Simulation summary

| compound | symmetry | case | measured | functional | result |
|---|---|---|---|---|---|
| Ba2CuCl6 | P21/c | - | - | r2SCAN+U+rVV10 | magnitude of the Cu quadrupole coupling constant 82.1 MHz; maximum copper nuclear quadrupole resonance (NQR) frequency 41.1 MHz |
| TaSe2 (tantalum diselenide) | P63mc | - | TaSe2 (P63/mmc): volume = 21.75 Å³/atom (diffraction) | r2SCAN+rVV10 | V/N 22 Å³ per atom |
| NH4Br (ammonium bromide) | P-43m | - | NH4Br (cubic, Pm-3m): bulk modulus = 17.3 GPa (single crystal, 298 K); NH4Br (solid, Pm-3m): density = 2429 kg/m³ (293 K) | r2SCAN+rVV10 | modulus of rigidity (G) 13.3 GPa; tensile modulus 33.8 GPa; Poisson coefficient 0.27; mass density 2.57 g/cm^3; bulk modulus (K) 24.2 GPa; elastic anisotropy index Aᵁ 0.01 |
| CuFeAlO4 | P4122 | - | - | r2SCAN+U | V/N 10 Å³ per atom |
| YNb2Si2 | I4/mmm | - | - | r2SCAN | average Bader charge of Y 1.70 e; average Bader charge of Nb 0.53 e; average Bader charge of Si -1.38 e |
| K2Co(HPO3)2·2H2O | C2/m | - | - | r2SCAN+U and HSE06 | ε∞ 2.39; phonon contribution to the static permittivity 4.00; n 1.55; linear birefringence 0.069; reflectivity below the band gap 0.046; electronic polarizability volume 16.7 Å³ per formula unit |
| Ca2MgPtO6 | P21/c | 600 K | - | r2SCAN | phonon thermal conductivity in the a direction inside one 100 nm grain 2.2 W/mK; single-grain lattice thermal conductivity κl (b axis, 100 nm grain) 2.2 W/mK; lattice contribution to the thermal conductivity along c within one grain of size 100 nm 2.5 W/mK |
| InSiTe3 | P-31m | - | - | r2SCAN+rVV10 with HSE06 band edges | p-type doping limit above the VBM -0.05 eV; depth of the n-type pinning level below EC -0.42 eV |